* monoclinic Sr2HfZrSe2S4 in P2_1/c, No. 14: r2SCANh theoretical smallest valence-to-conduction band separation at the same k-point 1.92 eV, theoretical band gap with SOC 1.82 eV, mass density 4.94 g/cm^3, energy above the lowest-energy combination of other phases 37 meV/atom
* monoclinic AuZn2InSb8 (gold zinc indium antimonide) in P2_1, No. 4: HSE06 hybrid DFT theoretical smallest valence-to-conduction band separation at the same k-point 0.54 eV
* orthorhombic Cs2LiCdBr5 (cesium lithium cadmium bromide) in Cmc2_1, No. 36: HSE06 hybrid DFT theoretical smallest valence-to-conduction band separation at the same k-point 4.13 eV, theoretical band gap with SOC 4.04 eV
* orthorhombic RbNa2As (rubidium sodium arsenide) in Pmmn, No. 59: HSE06 hybrid DFT theoretical smallest valence-to-conduction band separation at the same k-point 0.64 eV, theoretical band gap with SOC 0.60 eV
* SnGeS3 in P21/c: GW (G0W0@r2SCAN) theoretical smallest valence-to-conduction band separation at the same k-point 2.70 eV, quasiparticle weight at the valence band maximum 0.77, Z_CBM 0.78, theoretical band gap with SOC 2.54 eV, theoretical min. direct gap (incl. SOC) 2.69 eV; vs expt.: band gap 2.23 eV
* monoclinic arsenenic acid (HAsO3) in P2_1/c, No. 14: HSE06 hybrid DFT theoretical smallest valence-to-conduction band separation at the same k-point 5.85 eV, theoretical band gap with SOC 5.76 eV
* perovskite gadolinium scandium oxide: HSE06 hybrid DFT theoretical smallest valence-to-conduction band separation at the same k-point 6.18 eV, theoretical band gap with SOC 6.16 eV
* C18H8B2N4O4 in P-1: r2SCAN+rVV10 theoretical smallest valence-to-conduction band separation at the same k-point 0.88 eV
* tetragonal LiNiNbO4 (lithium nickel niobium oxide) in P4_122, No. 91: HSE06 hybrid DFT theoretical smallest valence-to-conduction band separation at the same k-point 4.76 eV, mass density 4.80 g/cm^3, energy above the lowest-energy combination of other phases 23 meV/atom
* LiIn2AsO6 in R3: HSE06 hybrid DFT theoretical smallest valence-to-conduction band separation at the same k-point 3.78 eV, theoretical band gap with SOC 3.74 eV
* tetragonal Zn3MnSe4 (zinc manganese selenide) in I-42m, No. 121: HSE06 hybrid DFT theoretical smallest valence-to-conduction band separation at the same k-point 2.49 eV
* monoclinic cupric tetrafluoroborate (Cu(BF4)2) in C2/m, No. 12: HSE06 hybrid DFT theoretical smallest valence-to-conduction band separation at the same k-point 4.94 eV